PBEsol predicts that B2 IrAl (at 6 gigapascals) has an electron-phonon coupling strength λ of 0.096 and an average distance an electron travels between collisions at room temperature of 122.0 nm.
VASP (PBE, rigid bands) gives a Ge1Si2 film with bromine termination on one side, hydrogen on the other and 1.25×10¹³ added electrons per cm² a Stark-effect gap shift ΔEg of 101 meV and a capacitance-equivalent SiO₂ thickness of 1.46 nm.
r2SCAN predicts that rutile titanium(IV) oxide (space group P42/mnm) has a rigidity modulus of 119.6 GPa and a Young's modulus E of 307 GPa. When it is measured, the shear modulus is 110 GPa (rutile, 298 K) and the Young's modulus is 283 GPa (rutile, ceramic).
r2SCAN gives TaRuSb (space group F-43m) a r2SCAN (∂p/∂T)_V at room temperature of 3.27 MPa/K and a magnitude of the average linear thermal expansion coefficient at room temperature (r2SCAN) of 5.7 ×10⁻⁶ K⁻¹.
r2SCAN+rVV10 predicts that MgSb2O4 (space group P42/mbc) has a volume per atom of 15.1 Å³ per atom.
HSE06@PBE gives rock-salt BaTe (space group Fm-3m) (at 1 GPa) a calculated minimum vertical band gap of 2.506 eV.
r2SCAN gives NaSbP2S6 (space group Pc) a formation energy from the elements of -0.50 eV atom⁻¹.
r2SCAN, at 300 K with vibrations predicts that β-trimagnesium diarsenide (space group P-3m1) has a r2SCAN volume at room temperature including vibrational effects of 21.56 Å³ per atom. Experiment gives Mg3As2 (Pn-3m) a volume of 22.70 Å³/atom (diffraction).